How well do first-principles methods describe Heusler Mn2VAl?

### Lattice constant a
| source | value | notes |
|---|---|---|
| r2SCANh | 6.141 Å | calculated |
| PBE | 5.812 Å | calculated |
| HSE06 | 6.236 Å | calculated |
| PBE0 | 6.228 Å | calculated |
| LDA | 5.678 Å | calculated |
| rev-vdW-DF2 | 5.774 Å | calculated |
| rVV10 | 5.825 Å | calculated |
| HSEsol | 6.149 Å | calculated |
| MS2 | 5.788 Å | calculated |
| PBE+D3 | 5.749 Å | calculated |
| PBEsol | 5.741 Å | calculated |
| revPBE | 5.849 Å | calculated |
| r2SCAN+rVV10 | 6.032 Å | calculated |
| r2SCAN | 6.058 Å | calculated |
| experiment | 5.875 Å | L21 |
| experiment | 5.897 Å | L2_1 Heusler, polycrystal, 298 K, annealed, X-ray diffraction |
| experiment | 5.874 Å | L21, 298 K |

### Net moment
| source | value | notes |
|---|---|---|
| HSE06 | 1.22 μB/atom | calculated |
| BLYP | 0.497 μB/atom | calculated |
| PBE+D3 | 0.497 μB/atom | calculated |
| PBEsol | 0.495 μB/atom | calculated |
| AM05 | 0.492 μB/atom | calculated |
| revPBE | 0.5 μB/atom | calculated |
| PBE0 | 1.195 μB/atom | calculated |
| r2SCAN | 1.048 μB/atom | calculated |
| MS2 | 0.5 μB/atom | calculated |
| PBE | 0.5 μB/atom | calculated |
| LDA | 0.466 μB/atom | calculated |
| revTPSS | 0.5 μB/atom | calculated |
| vdW-DF2 | 0.497 μB/atom | calculated |
| optB86b-vdW | 0.497 μB/atom | calculated |
| experiment | 0.485 μB | saturation moment per atom, full Heusler, 5 K, magnetisation |
| experiment | 0.4575 μB | saturation moment per atom, polycrystal, 5 K, SQUID VSM magnetisation |